DFT results

monoclinic LaV<sub>2</sub>O<sub>6</sub> (C2/m), +3% (010) biaxial strain, out-of-plane dimension fixed; DFT-HSE06; largest local magnetic moment (spin contribution): 0.577 μB
monoclinic Hf<sub>2</sub>TiTaO<sub>8</sub> (C2/m); DFT-HSE06; largest local magnetic moment (spin contribution): 0.878 μB
tetragonal Ba<sub>3</sub>NiN<sub>2</sub>O (P4/mmm); GAM; largest local magnetic moment (spin contribution): 0.927 μB
monoclinic CsCo<sub>3</sub>O<sub>6</sub>(0 1 0) surface (C2/m), slab thickness = 8.4 Å; DFT-PBEsol; largest local magnetic moment (spin contribution): 1.794 μB; DOS within ~0.2 eV of E<sub>F</sub>: 0.720 states/eV per atom; DOS spin polarization near E<sub>F</sub>: -57.29 %
tetragonal MgV<sub>2</sub>O<sub>4</sub> (I4<sub>1</sub>/amd), under an applied pressure of 2.5 GPa; DFT-HSE06 (remark: doubtful: differences from other cells or methods may come from unequal k-meshes, smearings or other settings); largest local magnetic moment (spin contribution): 1.481 μB; vs experiment: MgV2O4 (I41/amd) at ambient pressure: ordered moment 0.7 μB (for V, neutron diffraction)
trigonal Zn<sub>2</sub>MnI<sub>6</sub> (P-31m); HLE17; largest local magnetic moment (spin contribution): 4.537 μB
monoclinic Sr<sub>4</sub>CrFeO<sub>6</sub> (C2/m), -1.6% [001] uniaxial strain; vdW-DF2; largest local magnetic moment (spin contribution): 3.239 μB
2H-VTe<sub>2</sub>, lattice parameters set to MoTe<sub>2</sub> values; r2SCAN+rVV10; largest local magnetic moment (spin contribution): 1.217 μB